Simulation summary

zirconium(I) bromide (P2_1/m, #11) | DFT (PBE) | cell volume per atom 26 A^3/atom; vs measured: ZrBr (R-3m): volume = 24.86 Å³/atom (diffraction)
Ni4 P2 Ti1 (P4_2/mnm, #136) | DFT (r2SCAN) | cell volume per atom 12 A^3/atom
ScBr2Cl (C2/m) | r²SCAN+rVV10 | cell volume per atom 29 A^3/atom
scheelite-type strontium molybdate(VI) (I4_1/a, #88) | DFT (PBEsol) | cell volume per atom 14 A^3/atom; vs measured: volume = 14.71 Å³/atom (diffraction)
magnesium tetrahydroaluminate (P-3m1, #164) | DFT (r2SCAN) | cell volume per atom 12 A^3/atom
B1 titanium monocarbide | DFT (r2SCAN) | cell volume per atom 10 A^3/atom; vs measured: volume = 10.13 Å³/atom (diffraction)
Al1 Ga1 N2 (R3m, #160) | DFT (r2SCAN) | cell volume per atom 11 A^3/atom
NaN3 (R-3m), -1.6% biaxial strain in the (0001) plane | DFT (PBEsol) | cell volume per atom 14 A^3/atom
Al2 Hf1 Zn1 (I4/mmm, #139) | DFT (r2SCAN) | cell volume per atom 17 A^3/atom
Cl1 Ir1 Te1 (P-3m1, #164) | r²SCAN+D4 | cell volume per atom 24 A^3/atom
Rb3Cd4In6 (I4/mmm) | r²SCAN+rVV10 | cell volume per atom 34 A^3/atom
CaC2-type lutetium dicarbide | DFT (PBEsol) | cell volume per atom 12 A^3/atom
3R-MoSSe (R3m) | DFT (LDA) | cell volume per atom 18 A^3/atom
In4 P3 Sb1 (P-43m, #215) | SCAN | cell volume per atom 28 A^3/atom
Ag1 Ca2 (Pnma, #62) | r²SCAN+rVV10 | cell volume per atom 33 A^3/atom
Al2 Mn2 Pt1 (C2/m, #12) | r²SCAN+rVV10 | cell volume per atom 14 A^3/atom
rock-salt LaSb (Fm-3m) | PET-OMAD-S (machine-learned potential) | cell volume per atom 34 A^3/atom; vs measured: volume = 34.17 Å³/atom (diffraction)
ZrMoC2 (P4/mmm) | DFT (r2SCAN) | cell volume per atom 12 A^3/atom
Br1 H1 Pb1 (P4/nmm, #129) | r²SCAN+rVV10 | cell volume per atom 21 A^3/atom
Au1 Na2 (I4/mcm, #140) | DFT (r2SCAN) | cell volume per atom 25 A^3/atom; vs measured: volume = 25.31 Å³/atom (diffraction)
Br6 Cs2 Ne1 Pd1 (Fm-3m, #225) | r²SCAN+rVV10 | cell volume per atom 32 A^3/atom
thallium metaniobate (P4mm, #99) | r²SCANh | cell volume per atom 16 A^3/atom
Co1 Ni2 Re1 (Pmmn, #59), NM calculation | DFT (r2SCAN) | cell volume per atom 11 A^3/atom
sodium hexafluoroantimonate(V) (Fm-3m, #225), uniaxially strained by +3% along [111] | TPSS | cell volume per atom 19 A^3/atom; vs measured: unstrained NaSbF6 (Fm-3m): volume = 17.13 Å³/atom (diffraction)
In3 Sn1 (I4/mmm, #139) | DFT (r2SCAN) | cell volume per atom 27 A^3/atom
B6 Be1 Ta2 (P6mm, #183) | DFT (r2SCAN) | cell volume per atom 9 A^3/atom
β-silylpotassium | DFT (r2SCAN) | cell volume per atom 16 A^3/atom; vs measured: volume = 16.26 Å³/atom (diffraction)
As5 In6 P1 (Cm, #8), (100) in-plane biaxial strain of -1.5% | DFT (r2SCAN) | cell volume per atom 28 A^3/atom
SrHgS2 (Pnnm) | DFT (r2SCAN) | cell volume per atom 28 A^3/atom
empressite (AgTe) | r²SCAN+rVV10 | cell volume per atom 26 A^3/atom; vs measured: volume = 25.74 Å³/atom (diffraction)
Ce2 H2 N2 Pd1 (I4/mmm, #139) | DFT (r2SCAN) | cell volume per atom 14 A^3/atom
alpha-lithium metaaluminate | PET-MAD-S 1.6 (machine-learned potential) | cell volume per atom 8 A^3/atom; vs measured: LiAlO2 (P41212): volume = 10.52 Å³/atom (diffraction)